DFT results

crystal, space group, case, functional, remark, result, measured
orthorhombic BaP2O4H4, Ccce, +1% [001] uniaxial strain, DD-r2SCANH, -, computed smallest direct gap 8.509 eV, -
CdH2F4, Fddd, -, GLLB-SC, -, computed smallest direct gap 8.615 eV, -
antifluorite rubidium(I) oxide, -, pressure: 0.5 GPa, DFT (PBEsol), -, computed smallest direct gap 2.300 eV, -
monoclinic ordered Al0.5Ga0.5Te, Cm, (001)-plane biaxial strain: +3%, HSE06+D3, -, "computed smallest direct gap 1.120 eV; hole mass (harmonic mean over directions) 0.313 m_e; energy relative to the unstrained cell 13.68 meV/atom; mean in-plane stress, positive in tension 2.313 GPa", -
SrS2, C2/c, -, r2SCAN+rVV10, -, computed smallest direct gap 1.743 eV, -
K2NaHfOF5, I4mm, -, LDA+U, -, computed smallest direct gap 4.539 eV, -
rhombohedral SrCaNI, R-3m, -, WC, -, computed smallest direct gap 2.128 eV, -
rhombohedral AlB3As4, R3m, +3% [1-100] uniaxial strain, SCAN, -, computed smallest direct gap 0.754 eV, -
orthorhombic Hg2ZnTe3, Imm2, -, B1WC, -, computed smallest direct gap 0.480 eV, -
tetragonal ordered Mg0.25Zn0.5Hg0.25S, I-4, -, DFT (r2SCAN), -, computed smallest direct gap 1.972 eV, -
Mg2ZnI6, C2/m, on the lattice of Mg2CdI6, SCAN0, -, computed smallest direct gap 4.500 eV, -
3R-gallium monoselenide, -, +0.8% [1-100] uniaxial strain, rev-vdW-DF2, -, computed smallest direct gap 0.581 eV, "unstrained GaSe (R3m): band gap 2.01 eV (295 K, photoluminescence peak)"
trigonal Pb5CdSeTe5, P3m1, (0001)-plane biaxial strain: -1.6%, hybrid DFT (HSE06), -, "computed smallest direct gap 1.144 eV; hole mass (harmonic mean over directions) 0.184 m_e; energy relative to the unstrained cell 3.648 meV/atom; mean in-plane stress, positive in tension -1.087 GPa", -
rhombohedral ordered In0.6Ga0.2Al0.2N, R3m, -, GW (G0W0 from r2SCAN), -, computed smallest direct gap 0.817 eV, -
Rb3AuBr2, I4/mmm, -, hybrid DFT (HSE06), -, computed smallest direct gap 3.488 eV, -
tetragonal zinc titanium nitride, I-42d, shear strain of +3.38% between the [001] and [100] directions, hybrid DFT (HSE06), -, computed smallest direct gap 3.697 eV, -
cubic ordered CsSr0.5Ca0.5Br3, Fm-3m, -, GW (G0W0 from HSE06), -, computed smallest direct gap 6.986 eV, -
tetragonal Li2CdPbO4, I-42m, -, GW (G0W0 from HSE06), -, computed smallest direct gap 2.691 eV, -
trigonal CdZn5Se4Te2, P31m, "+1.6% equibiaxial strain in (0001), other strain components zero", DFT (PBEsol), -, computed smallest direct gap 0.807 eV, -
triclinic NbV3O10, P1, -, DD-PBE0, -, computed smallest direct gap 2.950 eV, -
orthorhombic yttrium sesquioxide, Pbca, same cell size and shape as In2O3, r2SCAN+rVV10, -, computed smallest direct gap 5.333 eV, "unstrained Y2O3 (cubic, Ia-3): band gap 5.6 eV"
monoclinic Hf2TiSiO8, P2/m, pressure: 6 GPa, DFT (r2SCAN), -, computed smallest direct gap 2.690 eV, -
monoclinic GeSSe, P2_1/m, -, r2SCAN+rVV10, doubtful: the gap is so narrow that the bands may be crossed or inverted, computed smallest direct gap 0.402 eV, -
InGa2AlAs4, Pm, -0.75% uniaxial strain along [100], DFT (PBEsol), -, computed smallest direct gap 0.246 eV, -
C8H9NOS, P-1, at 4.5 GPa, DFT-LDA, -, computed smallest direct gap 3.225 eV, -
K2TeBrCl5, I4mm, -1.2% uniaxial strain along [100], hybrid DFT (HSE06), -, "computed smallest direct gap 3.406 eV; energy relative to the unstrained cell 0.103 meV/atom; uniaxial stress, positive in tension -0.218 GPa", -
1T-titanium disulphide, P-3m1, -, HSE12s, -, computed smallest direct gap 1.316 eV, -
rhombohedral ordered InSbS1.5Se1.5, R3m, -, HSE06+D3(BJ), -, computed smallest direct gap 1.350 eV; hole mass (harmonic mean over directions) 0.694 m_e, -
rhombohedral Ga6Si5, R-3c, same cell size and shape as Al6Si5, DFT (PBEsol), -, computed smallest direct gap 0.232 eV, -
monoclinic Rb2SnHg2Te4, C2/m, -, hybrid DFT (HSE06), -, computed smallest direct gap 1.299 eV; hole mass (harmonic mean over directions) 0.695 m_e, -
monoclinic aluminum orthoniobate (010), C2/c, 15.1 Å slab, hybrid DFT (HSE06), -, computed smallest direct gap 4.354 eV, -
LaYO4, P1, +1.5% biaxial strain in the (010) plane, PBEsol0, -, "computed smallest direct gap 5.545 eV; energy relative to the unstrained cell 3.760 meV/atom; mean in-plane stress, positive in tension 2.861 GPa", -